r2SCAN run on YCu2As2 [P-3m1] finished: modulus of rigidity (G) = 26.7 GPa, modulus of elasticity in tension = 73.3 GPa, Poisson ratio (ν) = 0.37, volumetric mass density = 6.54 g/cm³, bulk modulus (K) = 96.3 GPa, universal anisotropy factor AU = 3.0
r2SCAN run on Sr3Ag2Ge4 [C2/m] finished: elastic tensor component C11 = 79.0 GPa, elastic tensor component C12 = 37.5 GPa, elastic tensor component C13 = 33.5 GPa, elastic tensor component C22 = 98.7 GPa, elastic tensor component C23 = 39.7 GPa, elastic tensor component C33 = 90.6 GPa
AM05 run on AgAlBaGe2 [#119], neutral aluminum-on-silver antisite defect (Al_Ag), 25-atom supercell, elemental reference states (remark: doubtful: it includes the strain energy of another functional's geometry) finished: formation energy = 0.2 eV
r2SCAN+rVV10 run on Au5BeSb3V [#123] finished: volumetric mass density = 11.05 g/cm³, ΔE vs. competing phases = 251 meV atom⁻¹, energy of cohesion = 3.49 eV per atom, N(EF) = 0.51 per eV per atom
MS2 run on CdI2-type I2Mn finished: calculated band-gap energy = 2.2 eV; vs lab value: I2Mn (P-3m1): band gap 4.4 eV (film, 1 layer, scanning tunnelling microscopy and spectroscopy)
PET-OMat-S (machine-learned potential) run on CdNa2P2Zn [#187] finished: lowest Γ-point phonon frequency excluding acoustic modes (imaginary reported as negative) = -35.70 cm⁻¹
r2SCAN+rVV10 run on C5H12ClNO2 [P21] finished: energy above hull (E_hull) = 97 meV atom⁻¹, energy of cohesion = 4.20 eV per atom, volumetric mass density = 1.39 g/cm³
r2SCAN run on Co12Nb2P7 [#174] (remark: metallic, and in good metals electrons carry most of the heat) finished: K/G = 2.17, longitudinal acoustic velocity = 7.04 km/s, vt = 3.76 km/s, average elastic wave velocity vm = 4.20 km/s, Debye temperature = 559 K, lower limit of lattice thermal conductivity = 1.6 W/m-K